Calculated properties

[r²SCAN] Fe4PtMn4 [I4/mmm]: length of lattice vector a = 8.084 Å, c-axis lattice parameter = 3.847 Å, density = 8.430 g/cc, mean nearest-neighbour distance = 2.624 Å
[r²SCAN] FePdPt2 [P4/mmm]: length of lattice vector a = 3.886 Å, c-axis lattice parameter = 3.865 Å, density = 15.72 g/cc, mean nearest-neighbour distance = 2.741 Å, smallest first-neighbour distance of iron = 2.741 Å, longest Fe–X distance (X = first-shell neighbor) = 2.748 Å
[PBEsol] Cl4RbSTa [C2]: length of lattice vector a = 11.62 Å, b-axis length = 5.095 Å, c-axis lattice parameter = 7.029 Å, density = 3.786 g/cc, mean nearest-neighbour distance = 2.458 Å, β (conventional cell) = 111.8 degrees
[revPBE+D3] EuGeKS4 [P21]: length of lattice vector a = 6.587 Å, b-axis length = 6.409 Å, c-axis lattice parameter = 8.671 Å, lattice parameter β = 108.74 degrees
[PBEsol] NiPd4 [I4/mmm], uniaxially strained by -2% along [110]: length of lattice vector a = 2.699 Å, c-axis lattice parameter = 18.88 Å, density = 11.70 g/cc, mean nearest-neighbour distance = 2.609 Å, smallest first-neighbour distance of nickel = 2.548 Å, longest Ni–X distance (X = first-shell neighbor) = 2.699 Å
[r²SCAN] SnTeTl2 [I-42d]: length of lattice vector a = 6.745 Å, c-axis lattice parameter = 13.82 Å, density = 6.922 g/cc, mean nearest-neighbour distance = 2.903 Å
[r²SCAN] MnPb4 [Fmmm], +1% biaxial strain in the (001) plane (remark: not the ground state): length of lattice vector a = 6.777 Å, b-axis length = 6.795 Å, c-axis lattice parameter = 13.12 Å, density = 9.718 g/cc, mean nearest-neighbour distance = 2.942 Å, smallest first-neighbour distance of lead = 2.942 Å
[rev-vdW-DF2] Zr2SnC MAX phase [P63/mmc]: length of lattice vector a = 3.368 Å, c-axis lattice parameter = 14.584 Å; vs expt.: a = 3.358 Å (powder)
[r²SCAN] B2Co9Ge4 [I-42m]: length of lattice vector a = 8.662 Å, c-axis lattice parameter = 4.272 Å
[r²SCAN] LaPt4Pd [P-6m2], In substituting for Pd, 1 in 6: length of lattice vector a = 5.422 Å, c-axis lattice parameter = 4.424 Å, mean distance between the dopant and its 6 nearest neighbours = 2.735 Å, per-atom volume change ΔV/V_0 = 1.070 %
[r²SCAN] B2 AlRu, copper substitutional on aluminum, 1 out of 16: length of lattice vector a = 2.979 Å, mean distance between the dopant and its 8 nearest neighbours = 2.556 Å, per-atom volume change ΔV/V_0 = -0.317 %
[r²SCAN] Ga6Rh4Y [P-6m2], cobalt substitutional on rhodium (10-fold site), 1 out of 12: length of lattice vector a = 7.301 Å, c-axis lattice parameter = 3.789 Å, mean distance between the dopant and its 10 nearest neighbours = 2.650 Å, per-atom volume change ΔV/V_0 = -1.067 %
[HSE06] zinc-blende AlSb: length of lattice vector a = 6.171 Å; vs expt.: a = 6.136 Å (sphalerite, 298 K)
[r2SCAN+rVV10] BN [Fmm2]: length of lattice vector a = 2.504 Å, b-axis length = 6.532 Å, c-axis lattice parameter = 4.329 Å, density = 2.328 g/cc, mean nearest-neighbour distance = 1.444 Å, smallest first-neighbour distance of boron = 1.444 Å; vs expt.: BN (cubic (cBN), F-43m): density = 3.43 g/cm³ (293 K)
[PBEsol] B4Mn [Immm], under biaxial strain of -2.4% in the (100) plane: length of lattice vector a = 2.966 Å, b-axis length = 4.479 Å, c-axis lattice parameter = 5.219 Å, density = 4.704 g/cc, mean nearest-neighbour distance = 1.736 Å, smallest first-neighbour distance of boron = 1.670 Å; vs expt.: unstrained B4Mn (C2/m): density = 4.45 g/cm³ (X-ray density)
[r²SCAN] C4NbTa2V [R-3m]: length of lattice vector a = 3.118 Å, c-axis lattice parameter = 30.33 Å, density = 10.80 g/cc, mean nearest-neighbour distance = 2.188 Å, minimum interatomic distance = 2.147 Å
[r²SCAN] Al5AsP4 [I-4], pressure: 1.5 GPa: length of lattice vector a = 8.667 Å, c-axis lattice parameter = 5.482 Å, density = 2.692 g/cc, mean nearest-neighbour distance = 2.365 Å, smallest first-neighbour distance of arsenic = 2.430 Å, longest As–X distance (X = first-shell neighbor) = 2.430 Å
[r²SCAN] ScRh3 [P63/mmc]: length of lattice vector a = 5.555 Å, c-axis lattice parameter = 4.451 Å, density = 9.876 g/cc, mean nearest-neighbour distance = 2.732 Å
[r²SCAN] ZnSiN2 [I-42d], at 10 GPa: length of lattice vector a = 4.382 Å, c-axis lattice parameter = 8.186 Å, density = 5.133 g/cc, mean nearest-neighbour distance = 1.797 Å, smallest first-neighbour distance of nitrogen = 1.726 Å, longest N–X distance (X = first-shell neighbor) = 1.726 Å
[rev-vdW-DF2] jeppeite (K2O13Ti6): length of lattice vector a = 15.620 Å, b-axis length = 3.796 Å, c-axis lattice parameter = 9.160 Å, lattice parameter β = 99.73 degrees
[r²SCAN] Co2NiSi3P6 [C2], at 4 GPa: length of lattice vector a = 11.74 Å, b-axis length = 4.903 Å, c-axis lattice parameter = 7.246 Å, density = 3.852 g/cc, mean nearest-neighbour distance = 2.160 Å, smallest first-neighbour distance of phosphorus = 2.129 Å
[r²SCAN] CsCl-type RuZr: length of lattice vector a = 3.259 Å; vs expt.: a = 3.25 Å (diffraction)
[r²SCAN] GeO4Zr [C2/c], manganese substitutional on zirconium, 1 out of 4: length of lattice vector a = 6.858 Å, b-axis length = 10.67 Å, c-axis lattice parameter = 4.774 Å, mean distance between the dopant and its 8 nearest neighbours = 2.185 Å, per-atom volume change ΔV/V_0 = -1.600 %
[PBE+D3] AgCs2S4V [Fddd]: length of lattice vector a = 5.781 Å, b-axis length = 13.976 Å, c-axis lattice parameter = 24.010 Å; vs expt.: a = 5.846, b = 13.943, c = 24.241 Å (on the paper's own axes)
[r²SCAN] Ag2In2SSe3 [C2], Zn substituting for In, 1 in 8: length of lattice vector a = 13.06 Å, b-axis length = 6.081 Å, c-axis lattice parameter = 6.032 Å, mean distance between the dopant and its 4 nearest neighbours = 2.427 Å, per-atom volume change ΔV/V_0 = -1.854 %
[r²SCAN] Al2Cu4Ti3 [P-3m1]: length of lattice vector a = 4.262 Å, c-axis lattice parameter = 7.958 Å, density = 5.992 g/cc, mean nearest-neighbour distance = 2.546 Å, minimum interatomic distance = 2.531 Å
[r2SCAN+D3(BJ)] HfTaS2Se2 [P2/m]: length of lattice vector a = 6.093 Å, b-axis length = 3.534 Å, c-axis lattice parameter = 6.152 Å, density = 7.290 g/cc, mean nearest-neighbour distance = 2.528 Å, mean separation ⟨d⟩ between tantalum and its 6 closest neighbors = 2.520 Å
[BLYP] S2Zn [Pa-3]: length of lattice vector a = 6.147 Å; vs expt.: a = 5.954 Å (pyrite, synthesized under high pressure)
[r²SCAN] GeO4Sr2 [I4/mmm], under biaxial strain of +0.5% in the (001) plane: length of lattice vector a = 3.859 Å, c-axis lattice parameter = 12.34 Å, density = 5.637 g/cc, mean nearest-neighbour distance = 2.077 Å, smallest first-neighbour distance of germanium = 1.896 Å, longest Ge–X distance (X = first-shell neighbor) = 1.930 Å
[r²SCAN] Ag3AuMg [C2/c], aluminum substitutional on magnesium, 1 out of 6: length of lattice vector a = 4.030 Å, b-axis length = 21.12 Å, c-axis lattice parameter = 4.047 Å, mean distance between the dopant and its 12 nearest neighbours = 2.879 Å, per-atom volume change ΔV/V_0 = -0.592 %
[HSE06] Ca3Ga2O6 [I4/mmm]: length of lattice vector a = 3.770 Å, c-axis lattice parameter = 19.03 Å, density = 4.366 g/cc, mean nearest-neighbour distance = 2.004 Å
[r²SCAN] Co3Si5V [I-4m2]: length of lattice vector a = 3.762 Å, c-axis lattice parameter = 16.21 Å